TiAg3Se4 (space group P-43m) by r2SCAN+rVV10 (remark: has imaginary modes; without LO-TO splitting) → highest Γ-point phonon frequency 318 cm⁻¹
In4PAs3 (space group P3m1) by GFN1-xTB (tight binding) (remark: without LO-TO splitting) → highest Γ-point phonon frequency 335 cm⁻¹
Mn2Mo3O8 (space group P63mc) by r2SCAN+U (remark: without LO-TO splitting) → highest Γ-point phonon frequency 825 cm⁻¹
LaLuO3 (lanthanum lutetium oxide) (space group P3m1), uniaxial [11-20] strain of +1.5%, laterally clamped by DFT (PBEsol) (remark: without LO-TO splitting) → highest Γ-point phonon frequency 514 cm⁻¹
CrFe3S6 (space group R-3) by MACE-MPA-0 (machine-learned potential) (remark: without LO-TO splitting) → highest Γ-point phonon frequency 287 cm⁻¹
AlGa2Tl2N5 (space group R3m) by PET-OMAD-S (machine-learned potential) (remark: without LO-TO splitting) → highest Γ-point phonon frequency 727 cm⁻¹
LaOF (lanthanum oxyfluoride) (space group F-43m) by optB88-vdW (remark: without LO-TO splitting) → highest Γ-point phonon frequency 358 cm⁻¹
SnTe2Se6 (space group C2/m) by r2SCAN+rVV10 (remark: without LO-TO splitting) → highest Γ-point phonon frequency 237 cm⁻¹
Al5GaSb3As3 (space group P3m1) by PET-OMAD-S (machine-learned potential) (remark: without LO-TO splitting) → highest Γ-point phonon frequency 350 cm⁻¹
TiC (titanium carbide) (space group P-6m2) by r2SCAN meta-GGA (remark: without LO-TO splitting) → highest Γ-point phonon frequency 422 cm⁻¹
orthoenstatite-type magnesium metagermanate, -0.75% isotropic strain within the (001) plane by r2SCAN meta-GGA (remark: without LO-TO splitting) → highest Γ-point phonon frequency 925 cm⁻¹; vs expt.: unstrained MgGeO3 (Pbca): highest zone-centre phonon = 903 cm⁻¹ (powder, micro-Raman spectroscopy)
Al3AgPtRu (space group Amm2) by DFT (PBEsol) (remark: without LO-TO splitting) → highest Γ-point phonon frequency 373 cm⁻¹